| compound | symmetry | system | theory | remark | volume [Å³/atom] | measured |
|---|---|---|---|---|---|---|
| layered LiNbO₂ | - | -3% axial strain in the [11-20] direction | r2SCAN | - | 9.3 | unstrained LiNbO2 (P63/mmc): volume 9.66 Å³/atom (diffraction) |
| AuIn₂ | P2₁/m | - | r2SCAN | - | 22.5 | AuIn2 (Fm-3m): volume 22.91 Å³/atom (diffraction) |
| Pt6PbAl | P4/mmm | - | r2SCAN | - | 16.0 | - |
| TaInSeCl₄ | C2 | - | PBEsol | - | 27.1 | - |
| Na2PmErTe4 | P2/m | - | r2SCAN+rVV10 | - | 31.5 | - |
| Y2FeO5 | Pnma | - | r2SCAN+U | - | 13.2 | - |
| FrRuF₆ | R-3 | - | SCAN+rVV10 | doubtful | 18.1 | - |
| Ba₂SrRuS₆ | I4/m | external pressure of 3 GPa | PBEsol | - | 23.0 | - |
| V₃WMo | C2/m | - | r2SCAN | - | 14.2 | - |
| Ti2Si | I4/mcm | - | LDA | - | 14.8 | - |
| MnP-type RuP | - | - | r2SCAN+rVV10 | - | 13.3 | - |
| GaVO4 | I-4 | - | r2SCAN | - | 19.4 | - |
| TiMo₂Pt | Ama2 | - | EAM (force field) | - | 16.3 | - |
| Li₇Mn₂₀O₄₀ | Cm | - | r2SCANh | - | 10.2 | - |
| CsCl-type YMg | - | - | r2SCAN | - | 27.8 | volume 27.65 Å³/atom (diffraction) |
| Pd14GaAl | P4/mmm | - | r2SCAN | - | 14.7 | - |
| WTe₂ | R3m | - | LDA | - | 24.1 | - |
| Cs₅RbCl₂Br₄ | C2/m | - | r2SCAN+D3(BJ) | - | 44.8 | - |
| Zr2TiGa | P4/mmm | - | SevenNet-l3i5 (machine-learned potential) | - | 19.5 | - |
| antiperovskite Sr3PbO | Pm-3m | - | PBEsol | - | 26.8 | volume 27.32 Å³/atom (diffraction) |
| HfTa₃C₂ | P3m1 | - | r2SCAN | - | 14.3 | - |
| half-Heusler LiInSn | F-43m | - | r2SCAN | - | 25.3 | volume 24.80 Å³/atom (diffraction) |
| Zr₄SnC₃ | P6₃/mmc | - | r2SCAN | - | 15.6 | - |
| Ni₃TiTe₄ | P-43m | - | r2SCAN | - | 23.4 | - |